Y2Pd2B2CN (P4mm) was studied in r2SCAN meta-GGA, where its average Bader charge of Y equals 1.92 e, its average Bader charge of Pd equals -0.45 e, its average Bader charge of B equals 0.81 e, its average Bader charge of C equals -2.40 e and its average Bader charge of N equals -2.16 e.
When YAg (Pm-3m) is measured, the formation enthalpy is -53.6 kJ/mol. CsCl-type YAg was studied in r2SCAN meta-GGA, where its formation enthalpy equals -0.33 eV per atom.
PtSi3As2 (P1) was studied in r2SCAN meta-GGA, where its elastic stiffness C24 equals -27.0 GPa, its elastic stiffness C25 equals -22.5 GPa, its elastic stiffness C26 equals 10.4 GPa, its elastic stiffness C34 equals 14.9 GPa, its elastic stiffness C35 equals 13.2 GPa and its elastic stiffness C36 equals -6.6 GPa.
Rb3PbPu3Se8 (#166) was studied in r²SCAN+rVV10, where its formation enthalpy equals -1.52 eV per atom.
Within r2SCAN meta-GGA, Mn3Pd4Sn (#139) is found to have a small-sphere absorption in water over the 400–700 nm range of 14 μm²/μm³ and a small-sphere absorption in water over the 700–1350 nm range of 4.8 μm²/μm³.
alpha-bismuth(I) bromide (#12) was studied in r²SCAN+rVV10 (remark: without LO-TO splitting), where its highest Γ-point phonon frequency equals 149 cm⁻¹.
Within r2SCAN meta-GGA, BaAgTl3 (#107) is found to have a bulk modulus K of 38 GPa.
Within r2SCAN meta-GGA, LiCo3Ga4 (#47) is found to have a volume of 12.1 Å3/atom.
Ag3NbTe2Se2 (#35) was studied in r2SCAN meta-GGA (remark: signs depend on the cell's orientation), where its second-order NLO tensor element d31 equals -13.2 pm/V, its second-order NLO tensor element d33 equals 10.1 pm/V and its second-order NLO tensor element d32 equals 2.48 pm/V.
Within r²SCAN+U, ZnNiP2O7 (#14) is found to have an energy above the convex hull of 0.0 meV per atom and a ρ_calc of 4.16 g cm⁻³.
Within r2SCAN meta-GGA, SrAgSeF (#129) is found to have an energy above the convex hull of 0.0 meV per atom, an atomisation energy per atom of 4.28 eV per atom and a ρ_calc of 6.04 g cm⁻³.
Cr2GeTe6 (P-31m) was studied in r²SCAN+rVV10, where its N(EF) equals 0.47 per eV per atom.